At the r2SCAN with HSE06 band edges level, a barium atom occupying a potassium lattice site in benitoite-type KMgP3O9 shows a (1+/1-) level relative to the valence band maximum of 5.41 eV and a (1+/1-) level's depth below the conduction band minimum of 1.61 eV.
According to DFT-r2SCAN, inverse spinel nickel gallate in No. 74 (remark: not the ground state) has a largest atomic spin magnetic moment of 1.668 μ_B.
According to DFT-r2SCAN, ordered Hf0.5Zr0.25Ti0.25N in No. 10 has an unscreened intraband plasma energy of 7.33 eV, a smallest principal Drude plasma energy ħω_p of 6.52 eV, a lowest plasmon excitation energy of 3.26 eV, a transparency bandwidth above the plasmon resonance of 0.00 eV, a localized surface plasmon resonance quality factor −ε_1/ε_2 at 633 nm of 3.4 and an α_s (opaque sample) of 17 %.
According to PBEsol+DMFT, V2Sn3Se10 in P-3m1 (at 8 GPa) has a maximum PM-phase persistent d-shell moment of 1.131 μ_B, a highest instantaneous on-site magnetic moment of the d electrons of 2.068 μ_B and a quasiparticle mass renormalisation of 1.901.
According to DFT-r2SCAN, ordered CuAlTe0.5Se1.5 in No. 5 has a mean atomic volume of 22.9 A^3/atom.
At the DFT-r2SCAN level, CsCl-type IrGa in Pm-3m shows a bare plasma frequency ω_pl of 4.84 eV, a √⟨v_F²⟩ of 7.21 ×10⁵ m/s and a ρ_0 × λ of 18.9 ×10⁻¹⁶ Ω m².
According to HSE12s, a (10-10) slab of Ba2NiF6 in No. 164 (9.9 Å thin film) has a magnetic moment of 0.22 μB per atom.
According to DFT-r2SCAN, Ca2Ni3RuAs4 in P-4m2 has a local magnetic moment on Ru of 0.27 μ_B.
According to DFT-r2SCAN, CaCu2F9 in No. 150 has an average phonon frequency ⟨ω⟩ of 275 cm⁻¹, a Debye temperature from the mean phonon frequency of 527 K, a largest gap in the vibrational density of states (VDOS) of 73 cm⁻¹, a ZPE of 51.1 meV atom⁻¹ and a constant-volume specific heat capacity at 298 K of 0.747 kJ/(kg K).
According to DFT-PBEsol, Ba2Mn2Ni2Sb3As in C2 has a Poisson's ratio (Voigt–Reuss–Hill average) of 0.309, a longitudinal acoustic velocity (polycrystalline average) of 3.463 km s⁻¹, a polycrystalline shear wave velocity of 1.820 km s⁻¹ and a Debye characteristic temperature from elastic data of 214.7 K.
At the DFT-r2SCAN level, a (001) slab of bismuth tungstate (Bi2WO6) in No. 12 shows a γ_surf of 0.59 J/m2.
At the r2SCAN+rVV10 level, TiP2Se6 in No. 43 shows an electron effective mass for density of states calculations of 5.1 m_e, an effective density of states for electrons at room temperature of 2.9e+20 cm^-3, an energy separation to the next conduction band of 0.00 eV, an effective mass (holes) of 1.7 m_e, a DOS effective mass m*_DOS (holes) of 4.0 m_e and a N_V (300 K) of 2e+20 cm^-3.
According to DFT-HSE06, Ti on Mg's site next to interstitial H in MgO in Fm-3m has a (3+/2+) level relative to the valence band maximum of 2.71 eV, a (3+/2+) level's depth below the conduction band minimum of 3.83 eV, a (2+/1+) level relative to the valence band maximum of 3.70 eV, a (2+/1+) level's depth below the conduction band minimum of 2.84 eV, a (1+/0) level relative to the valence band maximum of 4.06 eV and a (1+/0) level's depth below the conduction band minimum of 2.49 eV.
According to HSE06 + SOC, mobile electrons in hemimorphite (Zn4Si2O7(OH)2·H2O) has a peak relaxation-time-normalized power factor at room temperature of 2.7 ×10¹⁰ W/(m K² s), a peak relaxation-time-normalized power factor at 600 K of 7.7 ×10¹⁰ W/(m K² s) and a peak relaxation-time-normalized power factor at 900 K of 14 ×10¹⁰ W/(m K² s).
According to r2SCAN+rVV10, Cs3Fe2S4 in No. 62 has a bulk elastic modulus of 26 GPa.
At the HSE06 + SOC level, Si0.28125Ge0.71875/Ge grown on Ge(001) shows a conduction-band edge of Ge above that of Si0.28125Ge0.71875 of 0.113 eV, a valence-band edge of Si0.28125Ge0.71875 above that of Ge of -0.172 eV, a calculated E_g(Si0.28125Ge0.71875) of 0.774 eV and a calculated E_g(Ge) of 0.716 eV.
At the DFT-r2SCAN level, Mg2PtCu in No. 225 shows a bulk elastic modulus of 105 GPa.
According to BEEF-vdW, Pb substituting for Mn in Rb2MnF5 in P4/mmm (1 in 4) has a total magnetic moment per cell of 3 μ_B and a largest atomic spin magnetic moment of 3.607 μ_B.
According to DFT-r2SCAN, Ba2AcNbO6 in No. 148 has a mean atomic volume of 16.8 A^3/atom.
According to DFT-r2SCAN, ScZrGe2 in No. 38 (remark: metallic, and in good metals electrons carry most of the heat) has a K/μ of 1.67, a compressional wave velocity of 5.74 km s⁻¹, a transverse sound velocity of 3.31 km s⁻¹, an average sound velocity of 3.67 km s⁻¹, a T_Debye of 411 K and a κ_ph,min of 0.97 W/(m K).
According to DFT-r2SCAN, Ba2ZnGa3 in Cm has a ρλ along the worst axis of 27.6 ×10⁻¹⁶ Ω m².
Experimentally, Ba2CuGe2O7 (P-421m) has a Néel temperature of 3.2 K. At the DFT-r2SCAN level, Ba2CuGe2O7 in P-421m shows a T_N of 6.3 K, a T_ord (mean field) of 11 K, a Curie-Weiss temperature θ_CW of -11 K, a total magnon bandwidth W_mag of 5.5 meV, a maximum magnon velocity of 3.5 km s⁻¹ and a spin-wave velocity along the slowest direction of 0.88 km s⁻¹.
At the DFT-HSE06 level, Al on Si's site next to Y on Hf's site in HfSiO4 in I41/amd (remark: shallow levels aren't counted) shows a minimum stable charge of -2 e.
According to r2SCAN+rVV10, Cs2Au2GeS4 in No. 70 has an electric field gradient V_zz at Cs of -4.21 ×10²¹ V/m², an electric field gradient asymmetry η at the cesium nucleus of 0.47, a magnitude of the Cs quadrupole coupling constant of 0.349 MHz, a highest zero-field quadrupole resonance frequency of the Cs nuclei of 0.073 MHz, an electric field gradient V_zz at Ge of 1.26 ×10²¹ V/m² and an electric field gradient asymmetry η at the germanium nucleus of 0.20.